Simulation summary

Compound & Symmetry & System & Method & Remark & Result & measured \\
\hline
strontium arsenate & R-3m, No. 166 & - & DFT (PBE) & - & volumetric mass density 3.87 g/cc; E$_{hull}$ (compound itself excluded from the hull) 399 meV atom⁻¹; cohesive energy per atom 4.62 eV per atom & - \\
double perovskite Ca$_2$TiSiO$_6$ & - & - & r2SCAN+rVV10 & - & volume 10.1 Å³ per atom & volume 10.17 Å³/atom (diffraction) \\
MgP$_2$H$_4$ & P-4m2, No. 115 & - & DFT (r2SCAN) & - & volumetric mass density 1.17 g/cc; E$_{hull}$ (compound itself excluded from the hull) 18 meV atom⁻¹; cohesive energy per atom 2.76 eV per atom & - \\
ZrSiO & P4/nmm, No. 129 & - & DFT (PBE) & without LO-TO splitting & highest Γ-point phonon frequency 493 cm^-1 & - \\
Na2SnGeF6 & Pm & - & hybrid DFT (HSE06) & - & calculated minimum direct band gap 4.82 eV & - \\
rocksalt lead selenide & - & - & GW (G₀W₀@PBE) & - & calculated band-gap energy 0.57 eV & band gap 0.27 eV (halite) \\
Li$_2$HgHfF$_8$ & I-4, No. 82 & - & DFT (r2SCAN) & - & volume 11.6 Å³ per atom & - \\
germanium monosulfide & - & two-dimensional (2D) nanosheet & DFT (PBE) & - & mean NN distance 2.423 Å; thickness d from the bottommost to the topmost atom 2.566 Å; unit-cell parameter a 3.641 Å; mean distance d$_{avg}$ of the 3 nearest atoms from the Ge site 2.450 Å & - \\
WZ indium arsenide & - & - & r2SCAN with spin-orbit coupling & - & r2SCAN VBM valley splitting 0.000 meV & - \\
AsOBr & P2$_1$, No. 4 & - & r2SCAN+D4 & - & volume 26.9 Å³ per atom & - \\
Cs$_2$Zn(SeO$_3$)$_2$ & R-3m, No. 166 & - & r2SCAN+rVV10 & - & magnetic moment per atom 0.00 Bohr magnetons per atom & - \\
LuB$_3$O$_6$ & C2, No. 5 & - & DFT (r2SCAN) & - & elastic shear modulus 25 GPa; Young's modulus 67 GPa & - \\
boron nitride & P4$_2$/mnm, No. 136 & - & r2SCAN+D4 & without LO-TO splitting & highest Γ-point phonon frequency 1202 cm^-1 & BN (hexagonal, P63/mmc): highest zone-centre phonon 1370 cm⁻¹ (Lorentz oscillator parameters from literature infrared data) \\
spinel LiTi2O4 & Fd-3m & - & PBEsol+DMFT at 600 K & - & smaller of the magnetic-ion shares of the valence and conduction band edge states in DMFT, taken as 0 when no gap exists or a wide band sets it 0.0 % & - \\
TlHgF2 & P-1 & - & r2SCAN+rVV10 & - & bulk modulus 31 GPa & - \\
HfPtSi & F-43m, No. 216 & - & SevenNet-l3i5 (machine-learned potential) & - & Hill-averaged shear modulus G$_H$ 34.38 GPa; E$_{Hill}$ 95.73 GPa; C$_{11}$ 187.0 GPa; C$_{12}$ 128.6 GPa; C$_{44}$ 38.33 GPa; ν$_H$ 0.392 & - \\